{"formula": "β-PbO2", "sg": "P42/mnm", "observed": "volume = 13.87 Å³/atom (diffraction)", "xc": "r²SCAN+rVV10", "volume [Å³/atom]": 14.0}
{"formula": "SrTi4O8", "sg": "C2/m", "xc": "r²SCAN+U", "elastic constant (C44) [GPa]": 26.9, "elastic constant (C55) [GPa]": 22.5, "elastic constant (C66) [GPa]": 101, "elastic constant (C15) [GPa]": 2.5, "elastic constant (C25) [GPa]": -5.8, "elastic constant (C35) [GPa]": 2.1}
{"formula": "Ti3Mn4Al", "sg": "Im-3m", "xc": "r2SCAN", "largest atomic moment [μB]": 2.22, "magnetisation [T]": 0.53, "size of the spin polarisation at Fermi level [%]": 71}
{"formula": "baddeleyite (zirconium dioxide)", "case": "C_O–Nb_Zr pair", "xc": "HSE06", "net spin moment (charge +3) [μB]": 0, "net spin moment (charge -1) [μB]": 0, "net spin moment (charge -2) [μB]": 1}
{"formula": "Hf5MoSi4", "sg": "P4/m", "xc": "r2SCAN", "states at Fermi level with spin-orbit coupling [per eV per atom]": 0.38}
{"formula": "PtSi2", "sg": "Cmce", "xc": "r2SCAN", "mean interband ε2 from 800 to 2500 nm": 28}
{"formula": "LiScO2", "sg": "I41/amd", "xc": "r²SCAN shifted to the HSE06 gap", "refractive index at long wavelengths": 1.90, "electronic permittivity": 3.62, "refractive index at 589 nm": 1.93, "birefringence at long wavelengths": 0.008, "birefringence at 589 nm": 0.007, "Abbe number": 43}
{"formula": "LiMnP", "sg": "P4/nmm", "xc": "r2SCAN", "distance to the next valence band of its spin [eV]": 0.00}